Compound & Space group & Case & Functional & Remark & Result & expt. \\
\hline
LiIrF6 & R-3 & Na substituting for Li, 1 in 4 & r2SCAN+D3(BJ) & - & net magnetic moment of the simulation cell (spin only) 8 Bohr magnetons; maximum atom-resolved spin moment 1.059 Bohr magnetons & - \\
BiBaSe$_2$F & P4/nmm, #129 & Se vacancy defect (Vac$_{Se}$), site 2c at 0.25 0.25 0.8 & r2SCAN+rVV10 with HSE06 band edges & further charges may be stable; By its imaginary polar vibration the perfect crystal would distort at 0 K, and these numbers are for the undistorted form & ε(2+/+) − E$_v$ 1.04 eV; E$_c$ − ε(2+/+) 0.00 eV; ε(+/0) − E$_v$ 1.04 eV; E$_c$ − ε(+/0) 0.00 eV & - \\
NbCoNiSi2 & F222 & - & rMS-RPBEl & doubtful & energy relative to the composition-weighted average of NbNi$_2$Si$_2$ and NbCo$_2$Si$_2$ in their I4/mmm forms 11.46 meV per atom & - \\
Rh$_3$Ni$_3$V$_2$ & Pmmm, #47 & - & DFT-r2SCAN & - & stiffness coefficient c$_{44}$ 157 GPa; stiffness coefficient c$_{55}$ 142 GPa; stiffness coefficient c$_{66}$ 166 GPa & - \\
rutile tin(IV) oxide & - & Sb-Sb pair (Sb$_{Sn}$–Sb$_{Sn}$) & DFT-r2SCAN & - & binding energy (Sb$_{Sn}^{+}$ + Sb$_{Sn}^{+}$ → (Sb$_{Sn}$-Sb$_{Sn}$)$^{2+}$, positive if bound) -0.37 eV & - \\
Zr4TiAg & P4/mmm & - & DFT-r2SCAN & - & volume 21 A^3/atom & - \\
YCuMgSe3 & P21/m & - & DFT-r2SCAN & - & number of 4d electrons per yttrium atom in filled states 1.8; number of 3d electrons per copper atom in filled states 9.8; occupied Cu 3d band center relative to the valence band maximum -2.26 eV; number of 4p electrons per selenium atom in filled states 5.0; occupied Se 4p band center relative to the valence band maximum -3.02 eV & - \\
GaP(110) covered by KF(100) & - & - & r2SCAN+rVV10 & - & work of separation 0.378 J m⁻²; shortest interfacial contact distance 1.95 Å; interface dipole potential -3.08 eV & - \\
In$_3$VO$_4$Cl$_4$ & Fmm2, #42 & - & rev-vdW-DF2+U & - & magnetization M 0.2 μB/atom & - \\
SnHfO$_4$ & P2/c, #13 & - & HSEsol & - & magnetization M 0.0 μB/atom & - \\
rhombohedral yttrium oxide fluoride & - & Fe at an interstitial site (Fe$_{i}$) & DD-RSH-CAM & further charges may be stable & zero-phonon line for hole capture in charge state +1 5.14 eV; relaxation energy for hole capture in charge state +1 1.17 eV; mean phonon energy E$_{ph}$ for capture of a hole by the +1 charge state 59 meV; lower limit of the Huang-Rhys parameter for hole capture at q = +1 19.7; classical barrier ΔE$_b$ for non-radiative hole capture in the +1 charge state 3.38 eV; E$_{em}$ (radiative h⁺ capture, initial charge +1) 3.97 eV & - \\
V$_4$Ba$_3$O$_{13}$ & C2/c, #15 & - & DFT-HSE06 & - & theoretical energy band gap 4.6 eV & - \\
TiMnFr$_2$S$_4$ & Fddd, #70 & - & r2SCAN+rVV10 shifted to the HSE06 gap & - & real part of the refractive index for E ∥ a at 589 nm 2.30; b-axis refractive index at 589 nm 2.08; n$_c$(589 nm) 2.06 & - \\
Rb2KGdCl6 & Fm-3m & - & r2SCAN+rVV10 & - & E$_{hull}$ 72 meV per atom; cohesive energy (E$_{coh}$) 3.91 eV atom⁻¹; density 2.83 g/cm^3 & - \\
SnAg$_2$Se$_2$S & Cmc2$_1$, #36 & H at an interstitial site (H$_{i}$), in the growth that favours it most & r2SCAN+rVV10 with HSE06 band edges & - & formation energy at the VBM for charge state +1 0.67 eV; formation energy at the VBM for charge state 0 1.48 eV; formation energy at the VBM for charge state -1 2.30 eV & - \\
RhTi$_2$ & I4/mmm, #139 & at 600 K & DFT-r2SCAN & metallic, and in good metals electrons carry most of the heat; by r2SCAN, their part is 75 W/(m K) at 300 K; the lattice part leaves out scattering by electrons, so may be too high & κ$_{lat}$ (a axis) 16 W/(m·K); lattice thermal conductivity along the b axis 16 W/(m·K); κ$_{ph}$ ∥ c 8.9 W/(m·K) & - \\
BiYS$_3$ & P2$_1$/m, #11 & electrons & r2SCAN + spin-orbit coupling & - & S (300 K, doping 1e+18 cm⁻³) -588 μV/K; S (300 K, doping 1e+19 cm⁻³) -390 μV/K; S (300 K, doping 1e+20 cm⁻³) -200 μV/K; S (300 K, doping 1e+21 cm⁻³) -53 μV/K & - \\
NiLa$_3$ & Pnma, #62 & neutral Ni vacancy defect (Vac$_{Ni}$), Ni-rich & DFT-r2SCAN & - & ΔE$_f$ without atomic relaxation 1.01 eV; total magnetic moment change ΔM 0.8 Bohr magnetons & - \\
KCu2NbSe4 & Ama2 & W on Nb's site & r2SCAN+rVV10 with HSE06 band edges & - & ε(+/0) − E$_v$ 1.36 eV; E$_c$ − ε(+/0) 0.85 eV & - \\
TiAl(001) on a RuAs$_2$(101) substrate & - & - & r2SCAN+rVV10 with HSE06 band edges & this method failed a lab check: a barrier's change between two metals on one substrate & Schottky barrier height for electrons 0.172 eV; Schottky barrier height for holes 0.826 eV & - \\
ordered Nb$_{0.5}$Ta$_{0.5}$ & Cmmm, #65 & - & MACE-MPA-0 (machine-learned potential) & - & formation energy from the elements 0.0 eV atom⁻¹ & - \\
SnRu & P2$_1$3, #198 & - & DFT-r2SCAN & - & formation energy from the elements 0.0 eV atom⁻¹ & - \\
Cu8Sn & I4/mmm & - & DFT-r2SCAN & - & average Bader volume of Cu 12.1 Å3; average Bader volume of Sn 16.9 Å3 & - \\
Ba2UBe2P4 & C2/m & - & DFT-r2SCAN & - & Fermi-level density of states g(E$_F$) in the presence of SOC 0.20 per eV per atom & - \\
Rh$_3$MgLa$_2$Sb$_4$ & P$\bar{4}$m2, #115 & - & DFT-r2SCAN & - & plasma energy 3.70 eV; v$_F$,rms 5.74 ×10⁵ m/s; product of resistivity and mean free path 21.6 ×10⁻¹⁶ Ω m²; min. plasma freq. 2.44 eV; maximum Drude plasma frequency 4.18 eV; resistivity scaling figure of merit ρλ for the best axis 17.5 ×10⁻¹⁶ Ω m² & - \\
AlCu$_4$Ti & F$\bar{4}$3m, #216 & - & DFT (LDA) & - & theoretical energy band gap 0.0 eV & - \\
GaZn$_2$NiIr$_2$Zr$_3$ & Cm, #8 & - & vdW-DF3-opt1 & - & average DOS within approximately ±0.4 eV of the Fermi level 0.645 states/eV per atom & - \\
Hf3Zr & P-6m2 & - & DFT-PBEsol & - & single-crystal elastic constant C13 71.77 GPa; single-crystal elastic constant C33 199.3 GPa; single-crystal elastic constant C44 44.24 GPa; free-carrier plasma energy averaged over all directions 3.838 eV; ω$_p$ (basal plane) 3.948 eV; c-axis Drude plasma frequency 3.607 eV & - \\
AlGa$_6$Sc & P4/mmm, #123 & - & DFT-r2SCAN & - & 400–700 nm absorption cross section per volume of a sphere in water in the small-particle limit 5.7 μm²/μm³; 700–1350 nm absorption cross section per volume of a sphere in water in the small-particle limit 1.6 μm²/μm³ & - \\
calcite CaCO3 & R-3c & - & revPBE+D3 & - & volume 12 A^3/atom & volume 12.22 Å³/atom (diffraction) \\
TiAlO3 & P-1 & random alloy & r2SCAN+U & - & average magnitude of the local Ti spin moment (atomic spheres) 0.58 Bohr magnetons & - \\
In2AlP2As & I-4m2 & at 2 GPa & DFT-r2SCAN & - & unit-cell edge length a 4.078 Å; lattice parameter c 17.32 Å; density 4.538 g/cm^3; ⟨d$_{NN}$⟩ 2.468 Å; shortest bond length from Al to its first coordination sphere 2.387 Å; d$_{max}$ from Al to its first coordination shell 2.387 Å & - \\